| formula | symmetry | lab value | functional | plasma energy [eV] | square root of the mean-square Fermi velocity [×10⁵ m/s] | figure of merit ρ_0λ [×10⁻¹⁶ Ω m²] | lowest Drude plasma frequency [eV] | highest plasma frequency ω_p in any direction [eV] | resistivity × MFP along the best axis [×10⁻¹⁶ Ω m²] |
|---|---|---|---|---|---|---|---|---|---|
| Hf4CuZn | P4/mmm | - | r2SCAN meta-GGA | 3.46 | 4.01 | 17.4 | 2.49 | 3.86 | 14.2 |
| WPd2Pt | P4mm | - | r2SCAN meta-GGA | 6.44 | 5.60 | 7.20 | 5.14 | 7.00 | 6.26 |
| Y2RuZn6 | P-3m1 | - | r2SCAN meta-GGA | 3.46 | 3.77 | 17.2 | 3.41 | 3.57 | 15.9 |
| Ti2Ni2Cu2GaAl | P-4m2 | - | r2SCAN meta-GGA | 3.19 | 3.43 | 17.0 | 3.19 | 3.20 | 16.9 |
| TaSe2 | P63mc | TaSe2 (P63/mmc): plasma energy = 0.746 eV (along c, from the spectral weight below 2,000 cm⁻¹, by infrared reflectivity, on a single crystal) | r2SCAN+rVV10 | 4.27 | 5.28 | 15.1 | 1.51 | 5.12 | 10.8 |
| Ni3Sb5Te | P2/m | - | r2SCAN meta-GGA | 3.89 | 5.57 | 19.1 | 3.48 | 4.45 | 14.9 |
| Sr3CaY3Se8 | R-3m | - | r2SCAN+rVV10 | 2.41 | 5.35 | 45.6 | 2.32 | 2.45 | 44.5 |
| Ca2Mg3Au2Al | Cm | - | r2SCAN meta-GGA | 4.34 | 5.78 | 16.3 | 3.48 | 5.17 | 11.6 |
| Hf2ZrNiPd3As4 | Pm | - | r2SCAN meta-GGA | 0.86 | 2.22 | 166 | 0.62 | 0.97 | 119 |
| URuB4 | Cmmm | - | r2SCAN meta-GGA | 2.09 | 1.89 | 24.3 | 2.04 | 2.15 | 22.4 |
| RhIr5 | Cmmm | - | r2SCAN meta-GGA | 9.00 | 6.93 | 4.51 | 8.50 | 9.47 | 4.19 |
| CaMgNi2In4 | Amm2 | - | r2SCAN meta-GGA | 4.70 | 6.51 | 15.3 | 4.04 | 5.21 | 12.6 |
| V6Rh5Ir | C2/m | - | r2SCAN meta-GGA | 2.86 | 2.97 | 19.7 | 2.23 | 3.57 | 12.1 |
| CaPd5Ge2 | Immm | - | r2SCAN meta-GGA | 4.27 | 5.57 | 16.1 | 3.09 | 5.75 | 9.20 |
| Y2MoMnSi2C | Cm | - | r2SCAN meta-GGA | 1.72 | 2.08 | 36.2 | 1.15 | 2.34 | 20.1 |
| Sc2Mg6Zr | P6/mmm | - | r2SCAN meta-GGA | 4.21 | 4.28 | 12.9 | 3.36 | 5.52 | 7.26 |